MS2 run on barium bismuth indium sulfide Ba2BiInS5 (space group No. 36) finished: cell length a = 4.176 Å, b-axis length = 18.445 Å, lattice constant c = 12.820 Å [measured: a = 4.253, b = 18.252, c = 12.685 Å (293 K, diffraction, on the paper's own axes)]
r2SCAN run on IrPTe (space group No. 14), antimony-on-phosphorus substitution, site fraction 1/8 finished: cell length a = 6.360 Å, b-axis length = 6.117 Å, lattice constant c = 6.309 Å, ⟨dNN⟩ (dopant site, 4-fold coordination) = 2.584 Å, atomic volume change ΔΩ/Ω0 = 2.656 %
r2SCAN run on Ge3Si4C3 (space group No. 160), at p = 4.5 GPa finished: cell length a = 3.384 Å, lattice constant c = 43.73 Å, ρ = 4.208 g/cm^3, average nearest-neighbor distance = 1.974 Å, shortest Ge–X distance (X in the first shell) = 2.058 Å, longest Ge bond length in the first coordination shell = 2.385 Å
PBEsol run on intermetallic MoRu (space group No. 59) finished: cell length a = 2.692 Å, b-axis length = 4.433 Å, lattice constant c = 4.820 Å, ρ = 11.38 g/cm^3, average nearest-neighbor distance = 2.644 Å
AM05 run on intermetallic LaCu2 (space group No. 191) finished: cell length a = 4.278 Å, lattice constant c = 3.767 Å [measured: a = 4.345, c = 3.819 Å (diffraction)]
revTPSS run on titanium chloride TiCl4 (space group No. 14) (remark: it relaxed far from the starting structure) finished: cell length a = 11.778 Å, b-axis length = 7.717 Å, lattice constant c = 11.782 Å, angle β between lattice vectors a and c = 102.45 °
HSE06+D3 run on NaClO3 (space group P213) finished: cell length a = 6.500 Å [measured: a = 6.58 Å (G0_1 (NaClO3 type), diffraction)]
r2SCAN run on In4N3Sb (space group No. 25) finished: cell length a = 3.550 Å, b-axis length = 7.950 Å, lattice constant c = 5.414 Å, ρ = 6.772 g/cm^3, average nearest-neighbor distance = 2.265 Å, average bond length from N to its 4 closest atoms = 2.204 Å
r²SCAN+D3(BJ) run on Ge4SF6 (space group R3), at 3 GPa finished: cell length a = 8.175 Å, lattice constant c = 8.916 Å, ρ = 4.215 g/cm^3, average nearest-neighbor distance = 1.930 Å, shortest Ge–X distance (X in the first shell) = 1.834 Å, longest Ge bond length in the first coordination shell = 2.031 Å
r2SCAN run on Mo3Co3Al2 (space group R32), at 12 GPa finished: cell length a = 6.843 Å, lattice constant c = 7.451 Å, ρ = 8.550 g/cm^3, average nearest-neighbor distance = 2.384 Å, shortest Al–X distance (X in the first shell) = 2.507 Å, longest Al bond length in the first coordination shell = 2.981 Å
r²SCAN+rVV10 run on cobalt fluoride CoF2 (space group No. 136) finished: cell length a = 4.639 Å, lattice constant c = 3.181 Å [measured: a = 4.695, c = 3.177 Å (rutile)]
r2SCAN run on ordered Rb0.5K0.5Au (space group No. 38) finished: cell length a = 4.820 Å, b-axis length = 4.687 Å, lattice constant c = 12.14 Å, ρ = 6.278 g/cm^3, average nearest-neighbor distance = 3.169 Å, smallest interatomic separation = 2.899 Å
r2SCAN run on HfSiC2 (space group No. 26) finished: cell length a = 3.339 Å, b-axis length = 6.154 Å, lattice constant c = 4.932 Å, ρ = 7.557 g/cm^3, average nearest-neighbor distance = 1.946 Å, average bond length from Hf to its 4 closest atoms = 2.177 Å
rVV10 run on indium telluride InTe (space group No. 2) finished: cell length a = 4.536 Å, b-axis length = 5.017 Å, lattice constant c = 6.622 Å, ρ = 6.022 g/cm^3, average nearest-neighbor distance = 2.927 Å, average bond length from Te to its 3 closest atoms = 2.958 Å [measured: InTe (tetragonal, I4/mcm): density = 6.29 g/cm³]
PBE+U run on α-FeP4 finished: cell length a = 4.658 Å, b-axis length = 13.737 Å, lattice constant c = 7.052 Å, angle β between lattice vectors a and c = 101.53 °
r2SCAN run on ordered GaAs0.8Sb0.2 (space group No. 160), at p = 3 GPa finished: cell length a = 4.019 Å, lattice constant c = 49.28 Å, ρ = 5.564 g/cm^3, average nearest-neighbor distance = 2.437 Å, shortest Ga–X distance (X in the first shell) = 2.412 Å, longest Ga bond length in the first coordination shell = 2.605 Å